When MgHgSeTe [Cm] is calculated with HISS, the calculated bandgap energy is 0.92 eV. When HfTiO4 [I-4m2] is calculated with HSE06, the calculated bandgap energy is 3.77 eV. Experimentally, HfTiO4 (orthorhombic, Pbcn) has an optical gap of 3.42 eV (film, annealed, indirect allowed transition, XPS Hf:Ti 0.38:0.62, optical absorption). When MnSb2O6 (manganese antimonate) [C2/m] is calculated with r2SCAN+U, the calculated bandgap energy is 0.00 eV. In the lab, MnSb2O6 (P321) shows a band gap of 1.78 eV (nanostructure, photoacoustic spectroscopy). We ran r2SCAN on a (001) film of YRuSn2 (about 11 Å thick (on the ordered crystal's own axes), with Pb for the outermost Sn) and found that its calculated bandgap energy is 0.00 eV. When Ge1 N1 Na1 [P6_3mc] is calculated with HSE06, the calculated bandgap energy is 2.68 eV. We ran r2SCAN+rVV10 on Y6GeSi2Te3 [C2/m] and found that its calculated bandgap energy is 0.00 eV. When SrHf7O15 [P-1] is calculated with HSE06, the calculated bandgap energy is 5.89 eV. We ran HSE06 on Hf2Sn [I4/mmm] and found that its calculated bandgap energy is 0.00 eV. When the (10-10) Ca2 Pd3 Sb1 surface [P6_3/mmc] (9.7 Å thick layer) is calculated with HSE06, the calculated bandgap energy is 0.00 eV. We ran HSE06 on O3 Pa1 Tl1 [Pm-3m] and found that its calculated bandgap energy is 4.15 eV. When CaPt2B [P6222] is calculated with r2SCAN+rVV10, the calculated bandgap energy is 0.00 eV. When BaGa2Cl8 [P2/c] is calculated with HSE06, the calculated bandgap energy is 5.91 eV. We ran HSE06 on Sr2PtZnN [P4/mmm] (on the lattice of Sr2NiZnN) and found that its calculated bandgap energy is 0.00 eV. When Ce6 O12 W1 [R-3] is calculated with HSE06, the calculated bandgap energy is 0.80 eV. We ran DD-r2SCANH with spin-orbit coupling on GeSi [P63mc] and found that its calculated bandgap energy is 1.00 eV. Experimentally, Si0.5Ge0.5 (alloy, amorphous) has an optical gap of 1.43 eV (film, hydrogenated a-Si,Ge:H, about 50 at.% Ge, magnetron sputtered, Tauc plot). When O6 Os1 Sb2 [C2/c] is calculated with HSE06, the calculated bandgap energy is 1.78 eV. We ran r2SCAN+rVV10 on C33H20 [I-4] and found that its calculated bandgap energy is 3.49 eV. We ran rMS-RPBEl on Co1 Zn1 Zr2 [P4/mmm] (keeping the Ti2CoZn lattice) and found that its calculated bandgap energy is 0.00 eV. We ran HSE06 on HfTeF2 [R3m] and found that its calculated bandgap energy is 2.16 eV. We ran r2SCAN+rVV10 on Al5 Cu1 [Cmcm] and found that its calculated bandgap energy is 0.00 eV. We ran HSE06 on ordered In0.25Al0.75P0.5Sb0.5 [P-4m2] and found that its calculated bandgap energy is 1.70 eV. We ran r2SCAN+rVV10 on C8H11N7O5 [P-1] and found that its calculated bandgap energy is 2.39 eV. When B2 Ba2 O6 Zn1 [C2/m] is calculated with HSE06, the calculated bandgap energy is 5.57 eV. We ran HSE06 on Be1 F1 N1 O3 [R32] and found that its calculated bandgap energy is 5.80 eV.